Ba$_{2}$GeS$_{3}$F$_{2}$ (Pnma) was studied in r²SCAN, where its slope of E$_{g}$ versus pressure equals 0.3 meV/GPa, its calculated V(dE_g/dV) equals -0.01 eV, its calculated slope of the minimum direct gap vs. ln(V/V$_{0}$) equals -1.48 eV and its hydrostatic bulk modulus equals 44.4 GPa.
LiTbSe$_{2}$ (R$\bar{3}$m) was studied in r²SCAN (remark: 4f levels left out), where its slope of E$_{g}$ versus pressure equals -102 meV/GPa, its calculated V(dE_g/dV) equals 4.41 eV, its calculated slope of the minimum direct gap vs. ln(V/V$_{0}$) equals 2.26 eV and its hydrostatic bulk modulus equals 43.2 GPa.
Within r²SCAN, Sr$_{3}$P$_{2}$O$_{2}$S$_{6}$ (P$\bar{3}$m1) is found to have a slope of E$_{g}$ versus pressure of -69.6 meV/GPa, a calculated V(dE_g/dV) of 2.62 eV, a calculated slope of the minimum direct gap vs. ln(V/V$_{0}$) of 2.62 eV and a hydrostatic bulk modulus of 37.7 GPa.
Within r²SCAN, Y$_{2}$MgF$_{8}$ (C2/m) is found to have a slope of E$_{g}$ versus pressure of 36.1 meV/GPa, a calculated V(dE_g/dV) of -3.41 eV, a calculated slope of the minimum direct gap vs. ln(V/V$_{0}$) of -3.44 eV and a hydrostatic bulk modulus of 94.4 GPa.
When Co3V2O8 (Cmce) is measured, the bulk modulus is 127 GPa (powder, high-pressure XRD to 9.3 GPa). cobalt orthovanadate (Cmc2$_{1}$) was studied in r2SCAN+U, where its slope of E$_{g}$ versus pressure equals -28.2 meV/GPa, its calculated V(dE_g/dV) equals 3.70 eV, its calculated slope of the minimum direct gap vs. ln(V/V$_{0}$) equals 2.99 eV, its slope of ln(magnetic moment) vs. ln(volume) equals -0.01 and its hydrostatic bulk modulus equals 131 GPa.
Within r2SCAN+rVV10, SrSnTeSe (Pmm2) is found to have a slope of E$_{g}$ versus pressure of -56.3 meV/GPa, a calculated V(dE_g/dV) of 2.00 eV, a calculated slope of the minimum direct gap vs. ln(V/V$_{0}$) of 2.04 eV and a hydrostatic bulk modulus of 35.4 GPa.
Within r²SCAN, BaHf$_{2}$F$_{10}$ (C2/c) is found to have a slope of E$_{g}$ versus pressure of 61.5 meV/GPa, a calculated V(dE_g/dV) of -2.51 eV, a calculated slope of the minimum direct gap vs. ln(V/V$_{0}$) of -2.86 eV and a hydrostatic bulk modulus of 40.9 GPa.
olivine-type Mg$_{2}$SiS$_{4}$ (Pnma) was studied in r²SCAN, where its slope of E$_{g}$ versus pressure equals -1.9 meV/GPa, its calculated V(dE_g/dV) equals 0.11 eV, its calculated slope of the minimum direct gap vs. ln(V/V$_{0}$) equals 0.11 eV and its hydrostatic bulk modulus equals 59.2 GPa.
Within r²SCAN, Y$_{3}$Cu$_{3}$Sb$_{4}$ (I$\bar{4}$3d) is found to have a slope of E$_{g}$ versus pressure of 0.6 meV/GPa, a calculated V(dE_g/dV) of -0.05 eV, a calculated slope of the minimum direct gap vs. ln(V/V$_{0}$) of -0.67 eV and a hydrostatic bulk modulus of 82.2 GPa.
Within r2SCAN+rVV10, C$_{6}$H$_{4}$N$_{2}$S$_{2}$ (P2$_{1}$/c) is found to have a slope of E$_{g}$ versus pressure of -55.6 meV/GPa, a calculated V(dE_g/dV) of 0.75 eV, a calculated slope of the minimum direct gap vs. ln(V/V$_{0}$) of -0.08 eV and a hydrostatic bulk modulus of 13.5 GPa.
Co$_{2}$FeF$_{8}$ (Fmm2) was studied in r2SCAN+U, where its slope of E$_{g}$ versus pressure equals -31.7 meV/GPa, its calculated V(dE_g/dV) equals 3.62 eV, its calculated slope of the minimum direct gap vs. ln(V/V$_{0}$) equals 3.80 eV, its slope of ln(magnetic moment) vs. ln(volume) equals 0.08 and its hydrostatic bulk modulus equals 114 GPa.
Within r2SCAN+U, thulium manganite (Pnma) (remark: 4f levels left out; 4f moments left out) is found to have a slope of E$_{g}$ versus pressure of -19.6 meV/GPa, a calculated V(dE_g/dV) of 3.59 eV, a calculated slope of the minimum direct gap vs. ln(V/V$_{0}$) of 3.52 eV, a slope of ln(magnetic moment) vs. ln(volume) of 0.16 and a hydrostatic bulk modulus of 183 GPa.
Within r²SCAN, Na2Pd(NO2)4 (Pna21) is found to have a slope of E$_{g}$ versus pressure of -68.4 meV/GPa, a calculated V(dE_g/dV) of 1.75 eV, a calculated slope of the minimum direct gap vs. ln(V/V$_{0}$) of 2.46 eV and a hydrostatic bulk modulus of 25.5 GPa.
Ca$_{2}$Ir$_{3}$O$_{8}$ (C2/m) was studied in r²SCAN, where its slope of E$_{g}$ versus pressure equals -5.9 meV/GPa, its calculated V(dE_g/dV) equals 0.78 eV, its calculated slope of the minimum direct gap vs. ln(V/V$_{0}$) equals 0.89 eV, its slope of ln(magnetic moment) vs. ln(volume) equals 0.50 and its hydrostatic bulk modulus equals 133 GPa.
Nd$_{4}$Si$_{3}$S$_{12}$ (R3c) was studied in r²SCAN (remark: 4f levels left out), where its slope of E$_{g}$ versus pressure equals 2.7 meV/GPa, its calculated V(dE_g/dV) equals -0.16 eV, its calculated slope of the minimum direct gap vs. ln(V/V$_{0}$) equals -0.16 eV and its hydrostatic bulk modulus equals 59.5 GPa.
CoAu$_{2}$(CN)$_{8}$·8H$_{2}$O (P$\bar{1}$) was studied in r2SCAN+rVV10, where its slope of E$_{g}$ versus pressure equals -18.1 meV/GPa, its calculated V(dE_g/dV) equals 0.32 eV, its calculated slope of the minimum direct gap vs. ln(V/V$_{0}$) equals 0.28 eV, its slope of ln(magnetic moment) vs. ln(volume) equals -0.04 and its hydrostatic bulk modulus equals 17.4 GPa.
Within r²SCAN, ordered In$_{0.5}$Al$_{0.5}$N (Pmc2$_{1}$) is found to have a slope of E$_{g}$ versus pressure of 26.4 meV/GPa, a calculated V(dE_g/dV) of -4.55 eV, a calculated slope of the minimum direct gap vs. ln(V/V$_{0}$) of -4.55 eV and a hydrostatic bulk modulus of 173 GPa.
LiMoO$_{2}$ (R$\bar{3}$m) was studied in r2SCAN+U, where its slope of E$_{g}$ versus pressure equals -30.3 meV/GPa, its calculated V(dE_g/dV) equals 3.04 eV, its calculated slope of the minimum direct gap vs. ln(V/V$_{0}$) equals 2.70 eV, its slope of ln(magnetic moment) vs. ln(volume) equals 0.47 and its hydrostatic bulk modulus equals 100 GPa.
Within r2SCAN+U, Co$_{2}$Mn$_{3}$Ti(PO$_{4}$)$_{6}$ (P1) is found to have a slope of E$_{g}$ versus pressure of 2.4 meV/GPa, a calculated V(dE_g/dV) of -0.32 eV, a calculated slope of the minimum direct gap vs. ln(V/V$_{0}$) of 0.17 eV, a slope of ln(magnetic moment) vs. ln(volume) of 0.20 and a hydrostatic bulk modulus of 137 GPa.
Within r²SCAN, In$_{7}$Cr$_{9}$S$_{24}$ (Cm) is found to have a slope of E$_{g}$ versus pressure of -8.3 meV/GPa, a calculated V(dE_g/dV) of 0.57 eV, a calculated slope of the minimum direct gap vs. ln(V/V$_{0}$) of 0.45 eV, a slope of ln(magnetic moment) vs. ln(volume) of 0.34 and a hydrostatic bulk modulus of 68.4 GPa.
Within r2SCAN+U, CrTi$_{5}$(PO$_{4}$)$_{6}$ (P1) is found to have a slope of E$_{g}$ versus pressure of 17.4 meV/GPa, a calculated V(dE_g/dV) of -2.59 eV, a calculated slope of the minimum direct gap vs. ln(V/V$_{0}$) of -2.69 eV, a slope of ln(magnetic moment) vs. ln(volume) of 0.12 and a hydrostatic bulk modulus of 149 GPa.
Within r2SCAN+rVV10, C$_{16}$H$_{16}$O$_{2}$S (P$\bar{1}$) is found to have a slope of E$_{g}$ versus pressure of -116 meV/GPa, a calculated V(dE_g/dV) of 1.51 eV, a calculated slope of the minimum direct gap vs. ln(V/V$_{0}$) of 1.33 eV and a hydrostatic bulk modulus of 13.0 GPa.
Within r2SCAN+rVV10, C2H8B2F6LiNO (Cmcm) is found to have a slope of E$_{g}$ versus pressure of 152 meV/GPa, a calculated V(dE_g/dV) of -2.82 eV, a calculated slope of the minimum direct gap vs. ln(V/V$_{0}$) of -2.82 eV and a hydrostatic bulk modulus of 18.5 GPa.
Within r2SCAN+rVV10, CuZn(OH)$_{3}$Cl (P2$_{1}$/m) is found to have a slope of E$_{g}$ versus pressure of 4.6 meV/GPa, a calculated V(dE_g/dV) of -0.20 eV, a calculated slope of the minimum direct gap vs. ln(V/V$_{0}$) of -0.40 eV, a slope of ln(magnetic moment) vs. ln(volume) of 0.05 and a hydrostatic bulk modulus of 42.5 GPa.